With PET-OMat-S (machine-learned potential), we obtain for ScCuOS (space group P4/nmm) a lowest zone-center optical phonon frequency (negative if imaginary) of 20.62 1/cm.

Calculations on C4H10Hg2O6P2 (space group P21/c) with r2SCAN+rVV10 yield a ratio of bulk to shear moduli (K/G) of 4.32, a longitudinal sound velocity of 3.29 km s⁻¹, a shear sound velocity of 1.38 km s⁻¹, an average sound velocity of 1.56 km s⁻¹, a θD of 214 K and a glass limit of κ_lat of 0.71 W/mK.

With r2SCAN+U shifted to the HSE06 gap, we obtain for MgFe2O2(BO3) (space group Pbam) a calculated E_onset − Eg of 0.00 eV, an optical absorption edge at 10 μm⁻¹ (direct transitions only) of 1.84 eV and a photovoltaic efficiency limit of a 0.5 μm film from direct optical transitions of 20.6 %.

Calculations on the random-alloy phase of Mn0.25Ni0.75O (space group Fm-3m) with r2SCAN+U yield a ρ of 6.40 g/cm^3 and a relative volume of mixing ΔV_mix/V_Vegard of 0.0 %.

With r2SCAN, we obtain for phi-Mn3Al10 a zero-point lattice expansion ΔV/V of 0.80 % of volume, a mean atomic volume Vat (T = 300 K) of 15.03 A^3/atom, a mass density at 300 K of 3.69 g/cm^3, a static-lattice bulk modulus of 101 GPa, a K(T = 0 K) of 98 GPa and a K(T = 300 K) of 95 GPa. In the lab, it shows a density of 3.708 g/cm³ (X-ray).

Calculations on C6H6S6 (space group P21/c) (under uniaxial strain of +0.8% in the [010] direction) with r2SCAN+D4 yield a calculated energy band gap of 2.5 eV.

Calculations on Pd2AgCu3 (space group Fddd) with r2SCAN yield a ΔEf of 0.0 eV per atom.

With r2SCAN, we obtain for Zr2AgGa2 (space group C2/m) a CIE 1976 lightness of 74, an a* coordinate in CIELAB color space of 1, a CIELAB b* (+ yellow, − blue) of 3 and a C*ab of 4.

Calculations on the 237Np Mössbauer spectrum of NiNp3O10 (space group P-1) with r2SCAN yield an average isomer shift relative to NpAl2 of -52 mm/s.

Calculations on the (10-12) face of BaLa8CoSi6O26 (space group P3) with r2SCAN yield a γ_surf of 1.0 J/m2.

With r2SCAN, we obtain for ε-Ti2N (space group P42/mnm) (remark: without LO-TO splitting) a top zone-centre optical mode of 643 1/cm.

With r2SCAN+rVV10, we obtain for the fcc Cu(100)/hexagonal NiSb(10-10) interface a work of separation W_sep of 1.93 J/m2, a minimum interfacial distance of 2.49 Å and a contact potential Vc of -0.178 eV.

With PBEsol, we obtain for Th7Rh3 (space group P63mc) a ΔEf of -0.5 eV per atom. Experimentally, it has a formation enthalpy of -757.3 kJ/mol (hexagonal, 298 K).

Calculations on As_Si in C-type lutetium pyrosilicate with r2SCAN with HSE06 band edges yield a zero-phonon line for hole capture in charge state -1 of 3.45 eV, a relaxation energy E_rel (hole capture, initial charge -1) of 1.45 eV, a mean phonon energy of the q → q + 1 hole-capture transition with q = -1 of 58 meV, a lower limit on the Huang–Rhys factor for hole capture by a center of charge -1 of 25.1, a classical nonradiative hole-trapping barrier (defect charge -1 before capture) of 0.69 eV and an emission peak energy for radiative hole capture in charge state -1 of 2.00 eV.

With HSE06, we obtain for BaCa3S4 (space group P4/mmm) (at 2 GPa) a calculated minimum direct band gap of 3.076 eV.

Calculations on TlAg2PbF8 (space group P2/m) with r2SCAN yield a ΔEf of -1.8 eV per atom.

Calculations on TlBiCoCl6 (space group P312) with r2SCAN+U+rVV10 yield a m(Co) of 2.69 μ_B and a m(Cl) of 0.03 μ_B.

Calculations on conduction electrons in boron suboxide (space group R-3m) with r2SCAN with spin–orbit coupling yield an absolute Seebeck coefficient S(T = 600 K) at doping level N = 1e+18 cm⁻³ of -441 μV K⁻¹, an absolute Seebeck coefficient S(T = 600 K) at doping level N = 1e+19 cm⁻³ of -248 μV K⁻¹ and an absolute Seebeck coefficient S(T = 600 K) at doping level N = 1e+20 cm⁻³ of -89 μV K⁻¹.

With r2SCAN+rVV10, we obtain for TlAlI4 (space group P21/c) a Tl 6s orbital occupancy per atom of 2.0, a band center ε_6s − E_VBM of occupied Tl states of -3.72 eV, a Tl 6p orbital occupancy per atom of 0.9, an Al 3p orbital occupancy per atom of 1.8, an I 5p orbital occupancy per atom of 5.2 and a band center ε_5p − E_VBM of occupied I states of -1.39 eV.

Calculations on KNiPO4·H2O (space group Pmn21) with r2SCAN+U yield a ΔEf of -1.9 eV per atom.

With r2SCAN, we obtain for Cr2Pt9Sb (space group P4/mmm) a magnitude of ms(Cr) with SOC of 3.17 μ_B and a spin contribution to the total magnetic moment with SOC of 6.54 μB per formula unit.

With HSE06, we obtain for thallium bismuth telluride (space group R-3m) (structure relaxed with r2SCAN+rVV10) a calculated energy band gap of 0.7 eV.

Calculations on RbCeS2 (space group R-3m) with r2SCAN+rVV10 yield a m(Ce) of 0.99 μ_B.

Calculations on NiRhGe2 (space group Pmn21) with r2SCAN yield an average Ni Bader charge of -0.08 e, an average Rh Bader charge of -0.52 e and an average Ge Bader charge of 0.30 e.

With r2SCAN+rVV10, we obtain for amorphous Ga0.32Si0.28W0.2Zn0.2O1.84 (remark: a learned potential made the glass; this method failed its lab check; its conductivities tend to be low) an Allen–Feldman thermal conductivity κAF at 300 K of 0.578 W/mK and a thermal diffusivity coefficient at 300 K of 0.276 mm²/s.

Calculations on epsilon-ZrH2 (space group I4/mmm) with r2SCAN yield a mean imaginary part of the interband dielectric function from 800 to 2500 nm of 30.

Calculations on amorphous Ge14Sb29Te57 with r2SCAN+rVV10 (remark: a learned potential made the glass) yield a mass density of 5.726 g/cm^3, an elastic modulus (E) of 22.231 GPa, an average atomic coordination of 2.700, an average bond length d_avg of 2.842 Å and a formation energy of 0.018 eV per atom.

With GW (G0W0 from PBE), we obtain for C40 CrSi2 (space group P6222) (+1% uniaxial strain along [0001]) a calculated energy band gap of 0.5 eV. In experiments on unstrained CrSi2 (P6222), the band gap is 0.35 eV.

With r2SCAN, we obtain for MnTi3S6 (space group P-31c) a ρ × λ (worst axis) of 90.0 ×10⁻¹⁶ Ω m² and a current spin polarization of -61 %.

Calculations on Nd3FeO6 (space group Cmc21) (at a temperature of 600 K) with r2SCAN+U yield a median phonon MFP for thermal transport of 27 nm, a thermal-conductivity-weighted median phonon group velocity of 2.7 km s⁻¹ and a median phonon lifetime (heat-carrying modes) of 7.5 ps.

Calculations on CsRbAlInO4 (space group P2/m) with DD-RSH-CAM yield a calculated minimum direct band gap of 5.488 eV.

Calculations on Cs2NaLi2Br5 (space group C2/m) with r2SCAN0 yield a calculated energy band gap of 6.7 eV.